When La6Si2Te3S (space group C2/m, No. 12) is calculated with r2SCAN+rVV10, the unscreened plasma energy of free electrons is 3.10 eV, the least unscreened plasma energy over polarisations is 2.66 eV, the lowest plasmon is 13.67 eV, the sunlight absorbed by an opaque piece is 66 %, the daylight through a 10 nm film is 52 % and the width of hyperbolic range is 0.00 eV.
When Mg2Rh2Al (space group P4/mbm, No. 127) is calculated with r²SCAN, the electrons per atom (filled shells, Rh 4d) is 8.7, the band centre from the Fermi level (filled shells, Rh 4d) is -2.69 eV, the electrons per atom (filled shells, Al 3p) is 2.4 and the band centre from the Fermi level (filled shells, Al 3p) is -3.38 eV.
When ScMg3Ag2 (space group P63/mmc, No. 194) is calculated with r²SCAN, the mean Bader charge (Sc) is 1.38 e, the mean Bader charge (Mg) is 1.37 e and the mean Bader charge (Ag) is -2.75 e.
When Ti2RhSi2 (space group P4/mbm, No. 127) is calculated with GGA-PBEsol (remark: doubtful), the phonon-limited resistivity at 300 K is 82.8 μΩ cm.
We ran r²SCAN on In6P3AsSb2 (space group P3m1) (-1.5% uniaxial strain along [1-100]) and found that its lowest optical phonon at the zone centre (negative if imaginary) is 25.86 cm⁻¹.
In experiments on CuInS2 (chalcopyrite, I-42d), the thermal conductivity is 0.037 W/(cm K). We ran r²SCAN on CuAu-ordered copper indium sulfide (space group P-4m2, No. 115) (at 300 K) and found that its lattice thermal conductivity is 9.2 W/(m K), its isotopically pure lattice thermal conductivity is 9.3 W/(m K), its lattice thermal conductivity in 100 nm grains is 4.1 W/(m K), its lattice thermal diffusivity is 5.2 mm²/s, its isochoric heat capacity is 1.79 MJ/(m³ K) and its heat capacity weighted anharmonic linewidth percent of frequency is 1.8.
In experiments on GeSe (Pnma), the volume is 22.91 Å³/atom (diffraction). We ran LDA on orthorhombic germanium monoselenide and found that its volume is 21.8 Å³ per atom.
When Y4Sn2Sb (space group I-42d, No. 122) is calculated with r²SCAN, the states at the Fermi level per eV per atom of its element (Y 4d) is 0.93, the states at the Fermi level per eV per atom of its element (Sn 5s) is 0.005, the states at the Fermi level per eV per atom of its element (Sn 5p) is 0.089, the states at the Fermi level per eV per atom of its element (Sb 5s) is 0.005 and the states at the Fermi level per eV per atom of its element (Sb 5p) is 0.060.